Reported measurements

SmH2 (β (fluorite), Fm-3m, 12 atoms per cell, 300 K) | lab-measured | conventional cell volume 155.5 Å³
YPd2Pb (Fm-3m, 16 atoms per cell, powder X-ray diffraction) | lab-measured | conventional cell volume 306.2 Å³
LaPt2 (Fd-3m, Z = 8, diffraction) | lab-measured | conventional cell volume 471.1 Å³
LiSO3F (C2/m, Z = 4, diffraction) | lab-measured | conventional cell volume 324.1 Å³
TiBr4 (cubic, Pa-3, 40 atoms per cell, X-ray diffraction) | lab-measured | conventional cell volume 1443 Å³
PdSeO3 (P21/m, Z = 2, 193 K, diffraction) | lab-measured | conventional cell volume 151.4 Å³
NiS2 (pyrite type, Pa-3, 12 atoms per cell, annealed at 900 C and quenched, X-ray powder diffraction) | lab-measured | conventional cell volume 184 Å³
MnO2 (P42/mnm, Z = 2, diffraction) | lab-measured | conventional cell volume 55.58 Å³
ZrCu (Pm-3m, Z = 1, experimental value quoted from Pearson's handbook) | lab-measured | conventional cell volume 34.71 Å³
BaMnGe (P4/nmm, Z = 2, diffraction) | lab-measured | conventional cell volume 160.4 Å³
PrPS4 (I41/acd, Z = 16, diffraction) | lab-measured | conventional cell volume 2306 Å³
Er2Fe3Si5 (Sc2Fe3Si5 type, P4/mnc, Z = 4) | lab-measured | conventional cell volume 585.1 Å³
FeH12C2N2Cl4 (Pccn, Z = 4, 193 K, diffraction) | lab-measured | conventional cell volume 984 Å³
Rb3Cu2Cl7 (Ccce, Z = 4, diffraction) | lab-measured | conventional cell volume 1294 Å³
AlPO4 (orthorhombic alpha-cristobalite type, C2221, Z = 4, C2221 setting, powder XRD) | lab-measured | conventional cell volume 353.4 Å³
Al4C3 (R-3m, hexagonal axes, 21 atoms per cell, X-ray diffraction) | lab-measured | conventional cell volume 241.1 Å³